Computed values

Na₂PbI₄ in Cmmm, Tl-on-Pb substitution (Tl_Pb) by HSE06 → donor level (+/0) above Ev 0.71 eV, donor level (+/0) below Ec 2.86 eV, acceptor level (0/-) above Ev 0.91 eV, acceptor level (0/-) below Ec 2.66 eV
K3TlCl6 in P21/c by r²SCAN+rVV10 → chlorine 3p band centre (filled states only, valence band top at zero) -0.74 eV
Ba₂MgAl₇ in P4̄m2 by PBEsol → arithmetic mean of the Voigt and Reuss shear moduli 38.15 GPa, Hill Young's modulus EH 91.98 GPa, elastic modulus C11 93.00 GPa, elastic modulus C12 22.87 GPa, elastic modulus C13 34.79 GPa, elastic modulus C33 99.55 GPa
WSe₂ in P6̄m2 by r2SCAN → theoretical Kane parameter Ep for the transition across the lowest direct bandgap 3.52 eV
ScRhZn₄ in F4̄3m by HSE12 → theoretical band gap 0.6 eV
Li₄Sc₃PuS₈ in R3̄m by r2SCAN → average volume per atom 19 Å3/atom
YMnRh₂ in Fm3̄m by r2SCAN → ε1 at 633 nm -4.0, ε″(633 nm) 19
HfTa₃SiC₂ in Cmcm, constrained to the HfZr₃SiC₂ lattice by r2SCAN → density of states within about 0.4 eV of the Fermi energy 0.433 states/eV per atom
EuIF in P4/nmm by r²SCAN+rVV10 shifted to the HSE06 gap → refractive index n (λ → ∞) 1.92, ε∞ 3.70, refractive index at 589 nm 1.98, long-wavelength refractive-index anisotropy 0.072, birefringence at 589 nm 0.081, Abbe number 22
Fe₄Co₃ in I4/mmm, (100) facet, 4.2-Å-thick slab by HSE06 (remark: doubtful: the cells may be in different spin or electronic states, so their differences needn't come from the stated change) → density of states within about 0.2 eV of the Fermi energy 0.232 states/eV per atom, DOS spin polarization near EF 3.28 %, maximum site-projected spin moment 3.463 Bohr magnetons
Ag₃SbTe₃ in Pnma by r²SCAN+rVV10 → average volume per atom 29 Å3/atom
Ca₃Au₂ in P4/mbm by r2SCAN → imaginary part of the interband dielectric function at 3 eV 2.6, imaginary part of the interband dielectric function at 5 eV 4.0
SrSn3Ti4O12 in Amm2, at 4 GPa by PBEsol (remark: doubtful) → electron effective mass 0.92 m₀
In₃AlP₄ in I4̄2m, (100) in-plane biaxial strain of -2.4%, no out-of-plane cell relaxation by HISS+SOC → theoretical minimum direct band gap 2.526 eV; vs experimental value: In3AlP4 (alloy, P63mc): band gap 2.05 eV (nanostructure, 300 K, cathodoluminescence)
Ca₂Rh₅B₄ in Fmmm by r2SCAN (remark: metallic, and in good metals electrons carry most of the heat) → κe (Wiedemann–Franz, 300 K) 17 W/(m K), K/μ 1.94, longitudinal elastic wave velocity (vl) 6.39 km s⁻¹, transverse sound velocity 3.54 km s⁻¹, Debye sound velocity vD 3.94 km s⁻¹, characteristic Debye temperature Θ 491 K, κ_min 1.3 W/(m K)
CsRbLiInH₆ in P3m1, -1.6% isotropic strain within the (0001) plane by PET-MAD-S 1.6 (machine-learned potential) → strain energy per atom 1.228 meV per atom, avg. in-plane stress (+ = tension) -0.746 GPa